| crystal | symmetry | system | method | remark | result | experiment |
|---|---|---|---|---|---|---|
| Zn3TeSe2 | Cc | holes | r²SCAN + SOC | - | thermopower S with 1e+18 carriers/cm³ at 900 K 651 μV K⁻¹; thermopower S with 1e+19 carriers/cm³ at 900 K 453 μV K⁻¹; thermopower S with 1e+20 carriers/cm³ at 900 K 263 μV K⁻¹; thermopower S with 1e+21 carriers/cm³ at 900 K 108 μV K⁻¹ | - |
| Ti₆C | P-31m | - | HSE12s | - | mean density of states in a window of roughly ±0.2 eV centred on E_F 0.335 states/eV per atom | - |
| SrZnOSe | P2₁2₁2₁ | - | DFT-r2SCAN | - | convex hull distance ΔE_hull 53 meV/atom; atomisation energy per atom 4.11 eV per atom; ρ_calc 5.07 g/cc | - |
| Ca2SnGe2 | P4/mbm | - | PBEsol + SOC | - | SC gap 0.12 meV; λ_L 58 nm; coherence length 740 nm; electronic specific heat coefficient γ including electron-phonon enhancement 6.8 mJ/(K² mol of formula units); total density of states at E_F (spin up + spin down) 0.39 per eV per atom; ħΩ_p 4.1 eV | - |
| Im-3m Cr(100) deposited on Fd-3m Si(100) | - | - | r²SCAN+rVV10 | this method failed a lab check: work of separation | ideal work of separation 2.82 J/m² | - |
| LaMg2MnH8 | P-3m1 | - | DFT-r2SCAN | - | electron band mass 0.70 m_0 | - |
| Sc₃CuAl₃Si₂ | P-62m | - | DFT-r2SCAN | - | N(E_F) 0.44 per eV per atom | - |
| Sr₂(CN₂)ICl | Cm | - | DFT-r2SCAN | - | convex hull distance ΔE_hull 15 meV/atom; atomisation energy per atom 4.93 eV per atom; ρ_calc 3.56 g/cc; ΔH_f (incl. SOC) -1.597 eV per atom | - |
| Cs₃Hg₂Cl₂F₅ | I4/mmm | - | r²SCAN+rVV10 | - | elastic modulus c11 60.1 GPa; elastic modulus c12 28.6 GPa; elastic modulus c13 17.9 GPa; elastic modulus c33 55.8 GPa; elastic modulus c44 3.5 GPa; elastic modulus c66 22.3 GPa | - |
| Pbca HfO2(010) on Fm-3m Na2O(110) | - | - | r²SCAN+rVV10 | - | ideal work of separation 2.01 J/m²; shortest interfacial contact distance 2.04 angstrom; interface dipole 3.81 eV | - |
| amorphous InGeTeS (atomic ratio In:Ge:Te:S = 19:30:36:15) | - | - | r²SCAN with HSE06's shift | a learned potential made the glass; this method failed a lab check: Tauc gap, between like materials | theoretical band gap energy by the Tauc method 0.314 eV | - |
| Hf₄S₅Se₂Te | Cm | As substitutional on S (As_S) (site 2 of 5), substitution level 1/20 | HSE06+D3(BJ) | - | mean density of states in a window of roughly ±0.4 eV centred on E_F 0.066 states/eV per atom | - |
| NaCaBi | P4/nmm | - | DFT-r2SCAN | - | magnetic moment per atom 0.00 Bohr magnetons per atom | - |
| CeVO₄ | I4₁/amd | - | DFT (LDA) | - | bulk modulus B_0 137 GPa | bulk modulus = 112 GPa (powder, high-pressure XRD) |
| CrPd₆Au | P4/mmm | - | DFT-r2SCAN | - | DOS at E_F with SOC 1.24 per eV per atom | - |
| YMgAgZn | F-43m | - | DFT-r2SCAN | - | reflectance at a wavelength of 450 nm 42 %; reflectance at a wavelength of 550 nm 33 %; reflectance at a wavelength of 633 nm 52 %; reflectance at a wavelength of 650 nm 56 % | - |
| monoclinic ZrO₂ | P2₁/c | C substitutional on O paired with a Si substitutional on Zr (C_O–Si_Zr) | DFT-HSE06 | - | metastable (+2/+1) charge transition level above the VBM 3.50 eV; metastable (+2/+1) charge transition level below the CBM 1.71 eV; metastable (+1/0) charge transition level above the VBM 3.60 eV; metastable (+1/0) charge transition level below the CBM 1.60 eV; metastable (0/-1) charge transition level above the VBM 3.43 eV; metastable (0/-1) charge transition level below the CBM 1.78 eV | - |
| Y6Sb3PSe2 | C2/m | - | r²SCAN+rVV10 | - | imaginary part of the interband dielectric function at 3 eV 10; imaginary part of the interband dielectric function at 5 eV 8.5 | - |
| C18H22NiO14 | P-1 | - | r²SCAN+rVV10 | - | Ni 3d orbital occupancy per atom 8.2; Ni 3d-band center vs. VBM (occupied states) -1.01 eV; H 1s orbital occupancy per atom 0.5; H 1s-band center vs. VBM (occupied states) -6.44 eV; C 2p orbital occupancy per atom 2.6; C 2p-band center vs. VBM (occupied states) -5.14 eV | - |
| RbScGa2Cl6 | R3 | - | DFT-HSE06 | - | theoretical E_g (direct) 3.97 eV; bandgap calculated with spin–orbit coupling (SOC) 3.94 eV | - |
| AsTe | Fm-3m | - | r²SCAN+rVV10 | - | E_form 0.12 eV per atom | - |
| BiCu₂O₄ | I4₁/a | - | r²SCAN+U | - | bulk modulus B_0 156 GPa | - |
| Pbam PbZrO3(011) on Pnma GeSe(100) | - | - | r²SCAN+rVV10 | - | ideal work of separation 0.512 J/m²; shortest interfacial contact distance 1.89 angstrom; interface dipole -0.690 eV | - |
| InGeIrO₆ | P-31c | absolute temperature 300 K | DFT-r2SCAN | - | frequency below which phonons contribute 50% of κ_L 68 cm-1; frequency below which phonons contribute 90% of κ_L 136 cm-1 | - |
| Fr2AuScBr2Cl4 | I4/mmm | - | DFT-PBEsol | - | directionally averaged hole effective mass (harmonic mean) 0.760 m_0 | - |
| Mn2CoNi2PtAl2 | P-4m2 | - | DFT-r2SCAN | - | maximum ρλ over the transport axes 14.8 ×10⁻¹⁶ Ω m²; spin polarization P of the electric current 73 % | - |
| Cu4Ni2SiGeO10 | Cm | +1.5% uniaxial strain along [001] | DFT-r2SCAN | - | unit-cell parameter a 9.416 angstrom; unit-cell edge length b 6.235 angstrom; lattice parameter c 8.080 angstrom; ρ_calc 5.069 g/cc; average nearest-neighbour interatomic distance 1.797 angstrom; min. Ni–1NN distance 2.017 angstrom | - |
| Mg2GaSbN4 | Pmn21 | - | Boltzmann equation in the hybrid HSE06 | - | off-diagonal share of the lattice thermal conductivity at room temperature in an HSE06 BTE calculation 0.32 %; max-to-min anisotropy ratio of the phonon thermal conductivity at room temperature from HSE06 BTE calculations 1.53; lowest principal lattice thermal conductivity κ_lat at room temperature with the HSE06 hybrid functional 50.4 W m⁻¹ K⁻¹; mean relative phonon linewidth at room temperature (BTE, HSE06) 0.43 %; mean phonon thermal conductivity at room temperature from Boltzmann transport with the HSE06 hybrid functional 63.41 W m⁻¹ K⁻¹ | - |
| Ba₂LaTeO₆ | C2/m | - | DFT-r2SCAN | - | DOS at E_F with SOC 0.26 per eV per atom | - |
| CoIr₃ | R-3m | - | DFT-r2SCAN | - | reflectance at a wavelength of 450 nm 70 %; reflectance at a wavelength of 550 nm 74 %; reflectance at a wavelength of 633 nm 76 %; reflectance at a wavelength of 650 nm 77 % | - |
| Fdd2 Au2O3(110) on I41/amd BaCu2O2(001) | - | - | r²SCAN+rVV10 | - | ideal work of separation 2.45 J/m²; shortest interfacial contact distance 1.87 angstrom; interface dipole 3.59 eV | - |
| calcite (CaCO₃) | - | - | DFT-r2SCAN | - | strongest IR peak position 1411 cm-1; absolute infrared intensity of the most intense band 2898 km/mol; total intensity of the IR-active modes 3814 km/mol; maximum polar-mode LO frequency ω_LO 1560 cm-1 | - |